Calculated properties

* niobium selenide (Nb2Se9) [C2/c, #15]: rev-vdW-DF2 volume 25.5 Å³ per atom
* α-PbO [P4/nmm]: rev-vdW-DF2 volume 20.5 Å³ per atom [measured: volume 19.83 Å³/atom (295 K, diffraction)]
* Mn2(SO4)(OH)2 [C2/c]: r²SCAN+U distance to the next valence band of its spin 0.00 eV
* Tl2RaGeTe4 [I-42m, #121]: HSE06 calculated band gap 0.92 eV
* intermetallic MgIn2Ga [P4/mmm, #123]: r2SCAN resistivity times mean free path along worst axis 8.93 ×10⁻¹⁶ Ω m²
* sodium iron nitride (NaFeN) [P21/c, #14]: r2SCAN largest spin moment within a sphere 2.67 μB, best other order less best altermagnet -297 meV per magnetic atom
* rubidium strontium cadmium chloride (Rb2SrCdCl6) [Fm-3m, #225]: optB88-vdW lowest optical phonon at the zone centre (negative if imaginary) -61.67 cm⁻¹
* SnIrS [P21/c], (010) surface, ending in Sn over S: r2SCAN surface energy 1.40 J/m²
* intermetallic Li3LaAg4 [R-3m, #166]: PET-OMAD-S (machine-learned potential) lowest optical phonon at the zone centre (negative if imaginary) 49.01 cm⁻¹
* Rb3Li2F6 [Fmmm]: r2SCAN spin polarisation of current -100 %
* lithium cobalt gallium oxide (LiCo2GaO4) [I-42m, #121]: r2SCAN volume 11.2 Å³ per atom
* zirconium osmium silicide (Zr2OsSi2) [P4/mbm, #127]: r2SCAN unscreened plasma energy of free electrons 1.96 eV, least unscreened plasma energy over polarisations 1.84 eV, lowest plasmon 19.24 eV, sunlight absorbed by an opaque piece 48 %, daylight through a 10 nm film 21 %, width of hyperbolic range 0.00 eV